Simulation summary

- CuNiCoFeO4 in Pbca: r2SCAN+U calculated direct band gap 1.39 eV
- KSmMgCl6 in P-31c: HSE06 (remark: 4f levels left out) calculated direct band gap 6.49 eV
- Nd2V2O4(SeO3)4·H2O in C2/c: HSE06 (remark: 4f levels left out) calculated direct band gap 3.40 eV
- C7H7N2NdO8 in P-1: HSE06 (remark: 4f levels left out) calculated direct band gap 4.46 eV
- C10H9F3N2O in P2_1: HSE06 calculated direct band gap 3.87 eV, calculated band gap in the presence of spin-orbit coupling 3.86 eV
- FeSi-type osmium monosilicide: HSEsol calculated direct band gap 1.19 eV [lab value: band gap = 0.34 eV (direct)]
- HgNpSnBr6 in P312: HSE06 calculated direct band gap 1.10 eV
- BiIn2SbS6 in Pmn2_1: HSE06 calculated direct band gap 2.24 eV, calculated band gap in the presence of spin-orbit coupling 1.93 eV
- Rb2Ba6Sb5HO in I4/mcm: r²SCAN calculated direct band gap 1.24 eV
- Rb2Ag2NpSe4 in C2/m: r2SCAN+rVV10 calculated direct band gap 0.82 eV, calculated band gap in the presence of spin-orbit coupling 0.67 eV
- Li3HfV2Se6 in C2/m: r²SCAN calculated direct band gap 0.42 eV, calculated band gap in the presence of spin-orbit coupling 0.40 eV
- Cs2Ag2SnTe4 in Fmm2: r2SCAN+rVV10 calculated direct band gap 0.77 eV, calculated band gap in the presence of spin-orbit coupling 0.70 eV
- C26H30N12O8 in P-1: HSE06 calculated direct band gap 3.87 eV, calculated band gap in the presence of spin-orbit coupling 3.85 eV
- In2SiS3 in P-1: HSE06 calculated direct band gap 2.08 eV
- FeNbO4 in Pnc2: r2SCAN+U calculated direct band gap 2.67 eV [lab value: FeNbO4 (alloy, Pbcn): band gap = 2.08 eV (photoelectrochemical spectral response)]
- copper magnesium tin sulfide in I-42m: HSE06 calculated direct band gap 1.48 eV, calculated band gap in the presence of spin-orbit coupling 1.47 eV, calculated smallest direct gap including spin–orbit coupling (SOC) 1.47 eV [lab value: band gap = 1.6 eV]